r2SCAN gives tetragonal Au2Sc5Sb (I4/mcm) a plasma energy ħω_p of 1.92 eV, an RMS Fermi velocity of 1.84 ×10⁵ m/s, a ρ0 × λ of 27.7 ×10⁻¹⁶ Ω m², a lowest free-carrier plasma energy of 1.61 eV, an ωp,max of 2.43 eV and a ρ0λ along the best axis of 19.7 ×10⁻¹⁶ Ω m².

r2SCAN gives RaPa(PO4)2 (C2/c) a shortest P–O distance of 1.53 angstrom, a shortest Pa–O distance of 2.32 angstrom and a shortest Ra–O distance of 2.86 angstrom.

r2SCAN predicts that SmHfZr4GeNbO16 (P1) has a lattice thermal conductivity along the a axis at 300 K from the Boltzmann transport equation with r2SCAN of 2.62 W/(m K), a κL along b at 300 K (r2SCAN, phonon BTE) of 2.41 W/(m K), a c-axis lattice thermal conductivity at 300 K from the Boltzmann transport equation with r2SCAN of 1.22 W/(m K), a thermal-conductivity-weighted median phonon mean free path at 300 K from r2SCAN BTE calculations of 3.6 nm, a direction-averaged phonon thermal conductivity of the isotopically pure crystal at 300 K from the Boltzmann transport equation with r2SCAN of 2.09 W/(m K) and a four-phonon scattering fraction for heat-carrying modes at 300 K from the Boltzmann transport equation with r2SCAN of 11.2 %.

r2SCAN gives monoclinic PtRh3B2 (Pm) a modulus of rigidity of 62.8 GPa, a Young's modulus of elasticity of 174 GPa, a Poisson's ratio of 0.38, a theoretical density of 12 g/cm3, a bulk modulus (K) of 248 GPa and an A^U of 1.6.

r2SCAN predicts that rhombohedral Th2SbP (R-3m) has an atomic volume of 28.7 Å³/atom.

r2SCAN predicts that monoclinic Al2AgCa2 (C2/m) has an elastic stiffness C46 of 2.6 GPa.

r2SCAN gives wurtzite CdO (remark: without LO-TO splitting) a highest Γ-point phonon frequency of 440 cm^-1. In the lab, CdO (rocksalt, Fm-3m) shows a highest zone-centre phonon of 262 cm⁻¹ (infrared measurements).

r2SCAN gives CoIn4 (Pm-3m) a ΔEf of 0.09 eV atom⁻¹.